Simulation summary

Task: estimate the r2SCAN result for Pd6Au2Ga in P42/mnm.
Answer: volume 15 Å³ per atom

Q: What does r2SCAN+rVV10 give for CsNaMg2Sb2 in P4mm?
A: The volume is 34 Å³ per atom.

Q: What does r2SCAN give for SrSb2O6 in P63/mcm?
A: The volume is 15 Å³ per atom.
In the lab, SrSb2O6 (P-31m) shows a volume of 14.35 Å³/atom (294 K, diffraction).

Q: What does EAM (force field) give for Ag7Pb3 in C2/m (at 2.5 GPa)?
A: The volume is 20 Å³ per atom.

Q: What does vdW-DF-C09 give for Ba4Au in Pm-3m?
A: The volume is 49 Å³ per atom.

Task: estimate the PET-OMat-S (machine-learned potential) result for YIrSi3 in I4mm.
Answer: volume 17 Å³ per atom

Q: What does r2SCAN+rVV10 give for BiAsO4 in P21/m?
A: The volume is 14 Å³ per atom.
Measurements on BiAsO4 (P21/c) find a volume of 13.35 Å³/atom (diffraction).

Task: estimate the r2SCAN result for Sr8Cu8O17 in C2/m.
Answer: volume 13 Å³ per atom

Task: estimate the LDA result for ordered Hf0.5Zr0.5MoGe in I4mm.
Answer: volume 17 Å³ per atom

Task: estimate the r2SCAN result for La2Ru2In3 in P-1.
Answer: volume 23 Å³ per atom

Q: What does r2SCAN give for Ag3(PF6)Br2 in C2/m?
A: The volume is 17 Å³ per atom.

Task: estimate the PBEsol result for RuCuAl2 in Fm-3m.
Answer: volume 13 Å³ per atom

Q: What does r2SCAN give for Sr2CaCoS6 in P2_1/c (no spin)?
A: The volume is 22 Å³ per atom.

Q: What does r2SCAN+rVV10 give for Y3CuO5 in P2_1/m?
A: The volume is 15 Å³ per atom.

Task: estimate the MEAM (force field) result for AlN in R3m (at 2.5 GPa).
Answer: volume 10 Å³ per atom
Measurements on AlN (P63mc) at ambient pressure find a volume of 10.43 Å³/atom (diffraction).

Q: What does PET-OMat-S (machine-learned potential) give for Nb3WAl2C2 in P3m1?
A: The volume is 14 Å³ per atom.

Q: What does r2SCAN give for Sr4AgAu3Bi4 in P-43m?
A: The volume is 30 Å³ per atom.

Task: estimate the r2SCAN result for IrPtBe4 in P6_222.
Answer: volume 10 Å³ per atom

Q: What does AM05 give for HfS in I4_1md (-3% biaxial strain in the (001) plane)?
A: The volume is 16 Å³ per atom.

Task: estimate the r2SCAN result for CmMnAsO in P4/nmm.
Answer: volume 18 Å³ per atom

Task: estimate the PET-MAD-S 1.6 (machine-learned potential) result for TiGa2F8 in C2/m.
Answer: volume 13 Å³ per atom

Q: What does r2SCAN give for Ta3Si in I-4?
A: The volume is 17 Å³ per atom.

Q: What does PET-OMAD-S (machine-learned potential) give for HfCoNiSi3 in R3m (-0.5% biaxial strain in the (0001) plane)?
A: The volume is 14 Å³ per atom.

Q: What does PBEsol give for NbW4Mo in C2/m?
A: The volume is 16 Å³ per atom.

Q: What does r2SCAN give for Nb2Ni3P4 in P-3m1?
A: The volume is 14 Å³ per atom.

Task: estimate the LDA result for HfRh in P4/mmm.
Answer: volume 17 Å³ per atom
Experimentally, HfRh (Pm-3m) has a volume of 16.80 Å³/atom (diffraction).

Task: estimate the r2SCAN result for Ba2CoAuN in P4/mmm (-0.5% biaxial strain in the (001) plane).
Answer: volume 23 Å³ per atom

Q: What does r2SCAN give for Na3MgRu2O6 in P-1?
A: The volume is 10 Å³ per atom.

Task: estimate the r2SCAN result for TiO2(B) (no spin).
Answer: volume 12 Å³ per atom
In experiments on TiO2 (P42/mnm), the volume is 10.38 Å³/atom (diffraction).

Task: estimate the optB88-vdW result for HfZrCuZn in P4mm.
Answer: volume 18 Å³ per atom

Task: estimate the PBEsol result for Ti2MnIr2PdSn2 in P-4m2.
Answer: volume 15 Å³ per atom

Task: estimate the MACE-MPA-0 (machine-learned potential) result for Ta4W in R-3m (-4.5% uniaxial strain along [11-20]).
Answer: volume 18 Å³ per atom